First-principles data

Calculations on α-manganese sulfide (No. 225) with r²SCAN yield a bulk modulus of 84 GPa. Experimentally, it has a bulk modulus of 74 GPa (powder, X-ray diffraction in a diamond anvil cell). With r²SCAN, we obtain for TaCo (Pnma) a volume of 14 Å³/atom. Calculations on LaPd₇Bi₂ (No. 139) with r²SCAN yield an interband ε2 (0.5 eV) of 39, an interband ε2 (0.75 eV) of 57, an interband ε2 (1 eV) of 31, an interband ε2 (1.25 eV) of 26, an interband ε2 (1.5 eV) of 21 and an interband ε2 (2 eV) of 23. Calculations on I41/a SrMoO4(001) on P42/nmc ZrO2(100) with r2SCAN+rVV10 with HSE06 band edges yield a valence offset (film less substrate) of -1.14 eV and a conduction offset (film less substrate) of -1.65 eV. Calculations on CaY₂InO (No. 123) with LDA yield a lowest optical phonon at the zone centre (negative if imaginary) of 112.9 cm⁻¹. Calculations on the (112̄0) face of LaAuCu₂ (No. 160) (6.4 Å thick film) with MACE-MPA-0 (machine-learned potential) yield a surface energy of 0.9 J/m2. Calculations on In₂Cr₂F₇ (No. 65) with r2SCAN+U yield a nearest neighbours (Cr–F) of 2.06 Å and a nearest neighbours (In–F) of 2.22 Å. Calculations on Ba₂ScAlO₅ (No. 8) with r²SCAN yield an energy above hull of 71 meV/atom, a cohesive energy of 6.16 eV/atom and a density of 5.05 g/cm³. Calculations on CoCrF₅ (No. 71) with HSE06 yield a computed least direct gap of 4.93 eV. Calculations on As incorporated on the Te sublattice in BaPdTe (No. 109) with r2SCAN+rVV10 with HSE06 band edges (remark: further charges may be stable) yield a unpaired electrons (charge 0) of 1 and a unpaired electrons (charge -1) of 0.00. Calculations on In₂SbAlP₃As (No. 6) with HSE06 (remark: doubtful: it includes the strain energy of another functional's geometry) yield an energy of mixing from In3AlP3As and Sb3AlP3As in the Amm2 structure of 80.52 meV/atom. With RPA@r2SCAN, we obtain for AlSnGe2C3N (Pm) an energy of mixing from AlSn3C3N and AlGe3C3N in the Pm structure of 48.35 meV/atom.